HfZrPtS6 (space group P3m1), +2.25% biaxial strain in the (0001) plane by PET-OMAD-S+D3(BJ) (machine-learned potential) => atomic volume 19 Å³/atom
Hf2SnB2 (space group R-3m) by rev-vdW-DF2 => atomic volume 15 Å³/atom
YSi2 (space group P6/mmm) by r²SCAN => atomic volume 19 Å³/atom; vs expt.: volume = 17.71 Å³/atom (diffraction)
VZnGa (space group P63/mmc), at a pressure of 1.5 GPa by OFR2 => atomic volume 14 Å³/atom
Mg2TiSe4 (space group Fd-3m), at 1.5 GPa by mBEEF => atomic volume 23 Å³/atom
Tl4PuO5 (space group I4/m) by r²SCAN => atomic volume 19 Å³/atom
Ba12Ag6Zn (space group Im-3) by r²SCAN => atomic volume 43 Å³/atom
Be2CdPbSe4 (space group I-4) by mBEEF => atomic volume 24 Å³/atom
Sc2ZnSb4 (space group P-4m2), +0.8% (001) biaxial strain by PET-MAD-S 1.6 (machine-learned potential) => atomic volume 24 Å³/atom
ZrTi2Pd4As4 (space group Pm) by r²SCAN => atomic volume 17 Å³/atom
Al3VO7 (space group R3m) by r²SCAN => atomic volume 11 Å³/atom
Ga2Se3 (space group P61), -0.5% biaxial strain in the (10-10) plane by PET-OMat-S (machine-learned potential) => atomic volume 26 Å³/atom; vs expt.: unstrained Ga2Se3 (Cc): volume = 24.56 Å³/atom (diffraction)
Cu2MgSiSeS3 (space group Cm) by r²SCAN => atomic volume 19 Å³/atom
ZnTe (space group P6422), +1.2% (11-20) biaxial strain by BEEF-vdW => atomic volume 28 Å³/atom; vs expt.: unstrained ZnTe (F-43m): volume = 28.08 Å³/atom (diffraction)
Ta4Pt3 (space group P6/mmm) by GGA-PBEsol => atomic volume 16 Å³/atom
Co5In2Ni (space group R3m), -1% (10-10) biaxial strain by r²SCAN => atomic volume 14 Å³/atom
Cu2Au7Al2 (space group Immm) by r²SCAN => atomic volume 16 Å³/atom
SrCoRhAs2 (space group I-4m2) by r²SCAN => atomic volume 19 Å³/atom
CuZn2InSe4 (space group I-42m) by r2SCAN+rVV10 => atomic volume 23 Å³/atom
CTe2 (space group Cmce), at a pressure of 4 GPa by r2SCAN+rVV10 => atomic volume 25 Å³/atom
BaHI (space group P4/nmm) by r²SCAN => atomic volume 29 Å³/atom; vs expt.: volume = 28.73 Å³/atom (diffraction)
Na2GeO3 (space group P31) by GGA-PBEsol => atomic volume 14 Å³/atom; vs expt.: Na2GeO3 (Cmc21): volume = 13.78 Å³/atom (diffraction)
C4H10N8O8 (space group P21/c) by r2SCAN+rVV10 => atomic volume 9 Å³/atom
Al0.633B0.367N (space group P63mc), random substitutional alloy by r²SCAN => atomic volume 9 Å³/atom
Ti2Fe2Cu2GaAl (space group P-4m2) by r²SCAN => atomic volume 13 Å³/atom
ScInN2 (space group P3m1), uniaxially strained by -3.6% along [0001] by r²SCAN => atomic volume 15 Å³/atom
Hf5C4N (space group Immm) by r²SCAN => atomic volume 12 Å³/atom
Ba2N2H (space group C2/c), -1% (001) biaxial strain by HSE => atomic volume 21 Å³/atom
La2ScPt2 (space group P4/mbm) by r²SCAN => atomic volume 25 Å³/atom
MgHg4Zn2S7 (space group Imm2) by r²SCAN => atomic volume 24 Å³/atom
SnCd3STe3 (space group P3m1), -0.8% biaxial strain in the (11-20) plane by r²SCAN => atomic volume 34 Å³/atom
SnO (space group P213) by r²SCAN => atomic volume 18 Å³/atom; vs expt.: SnO (P4/nmm): volume = 18.13 Å³/atom (296 K, diffraction)